First-principles data

1. BiAm (R-3m, no. 166): DFT (PBEsol) mass density 11.60 g/cm^3, avg. NN distance rNN 3.187 Å, a-axis length 4.491 Å, c 11.12 Å, avg. NN distance at the Bi site (6 neighbors) 3.187 Å
2. RuNiMgSc (F-43m, no. 216): DFT (r2SCAN) volume 15 Å3/atom
3. MgNi2RhC (P4/mmm): DFT (r2SCAN) stiffness coefficient c11 313 GPa, stiffness coefficient c12 130 GPa, stiffness coefficient c13 117 GPa, stiffness coefficient c33 395 GPa, stiffness coefficient c44 61.2 GPa, stiffness coefficient c66 58.2 GPa
4. Ga3Ag3Mg (R-3, no. 148): DFT (r2SCAN) plasma frequency ωp 5.14 eV, rms electron group velocity at EF 9.33 ×10⁵ m/s, resistivity–mean free path product (ρλ) 18.3 ×10⁻¹⁶ Ω m², minimum unscreened plasma frequency 4.85 eV, maximum Drude plasma frequency 5.68 eV, figure of merit ρλ along the optimal transport axis 15.5 ×10⁻¹⁶ Ω m²
5. BaIr2Ga3 (Cmcm): DFT (r2SCAN) (remark: metallic, and in good metals electrons carry most of the heat) ratio of bulk modulus to shear modulus 2.19, longitudinal speed of sound 4.19 km/s, speed of sound (transverse waves) 2.23 km/s, mean acoustic wave velocity 2.50 km/s, Debye characteristic temperature 276 K, κph,min 0.66 W/m-K
6. Ag2P2O7 (C2/m, no. 12): DFT (r2SCAN) energy above the hull (EAH) 9 meV per atom, energy of cohesion 4.51 eV/atom, mass density 4.65 g/cm^3
7. GaInS3 (P61, no. 169), (0001)-plane biaxial strain: +1%: hybrid DFT (HSE06) calculated direct gap Eg,dir 3.265 eV, strain energy 0.612 meV per atom, mean in-plane stress (negative in compression) 0.505 GPa [experimental value: unstrained GaInS3 (P61): band gap = 2.73 eV (imaging spectroscopic ellipsometry)]
8. Pu3Ce4O12 (P-1, no. 2): hybrid DFT (HSE06) calculated smallest direct band-gap energy Eg,dir 0.60 eV
9. Y4O3 (I4/mmm, no. 139): DFT-LDA (remark: doubtful: it includes the strain energy of another functional's geometry) formation energy -2.8 eV/atom
10. Rb2NaAl6F21 (C2), interstitial Al: hybrid DFT (HSE06) (remark: By its imaginary polar vibration the perfect crystal would distort at 0 K, and these numbers are for the undistorted form) E(-1/0) - E_VBM 9.56 eV, E_CBM - E(-1/0) 0.00 eV
11. Ba2As6O11 (P1, no. 1): DFT (r2SCAN) average self-force constant of Ba 80 N/m, average self-force constant of As 389 N/m, average self-force constant of O 214 N/m
12. (0001)-oriented Mg3SiTe surface (R-3m, no. 166): r2SCAN+rVV10 surface ionization potential (IP) 5.2 eV
13. PdCu2Te2Se (C2/m, no. 12): DFT (r2SCAN) real part of the relative permittivity at 633 nm -6.7, imaginary part of the dielectric function at 633 nm 15
14. LaCaPH2 (Cmcm, no. 63): DFT (r2SCAN) energy above the hull (EAH) 55 meV per atom, energy of cohesion 3.89 eV/atom, mass density 3.96 g/cm^3
15. Sc4AuHgC2 (P-6m2): DFT (PBEsol) formation energy -0.6 eV/atom
16. BiBa2SbS5 (Cmc21, no. 36), holes: r2SCAN with spin–orbit coupling (remark: The undoped crystal's own electrons and holes change the coefficient by 10 μV/K or more up to 10²⁰ per cm³ at 300 K, up to 10²⁰ at 600 K and up to 10²⁰ at 900 K, and the second set's often at heavier doping and lower temperature too. Those values hang on the gap, and on giving electrons and holes the same relaxation time. r2SCAN can close a real gap. HSE06 gives these bands a gap of 0.22 eV) peak relaxation-time-normalized power factor at 900 K with S at least 100 μV K⁻¹ in absolute value 13 ×10¹⁰ W/(m K² s)